Values from experiment

## NaSbO3 (Pnma, 20 atoms per cell, diffraction)
Measured results
unit cell volume: 224.3 Å³